First-principles data

AsAuCa [P63/mmc] was studied in DFT-r2SCAN, where its volume equals 22.4 Å^3/atom. GaHfPd [P-62c] was studied in DFT-r2SCAN, where its volume equals 17.0 Å^3/atom. In the lab, it shows a volume of 16.99 Å³/atom (293 K, diffraction). Y2CuTe [Cmcm] was studied in r²SCAN+rVV10, where its volume equals 25.2 Å^3/atom. IrLa3Rh [C2/m] was studied in DFT-r2SCAN, where its volume equals 30.0 Å^3/atom.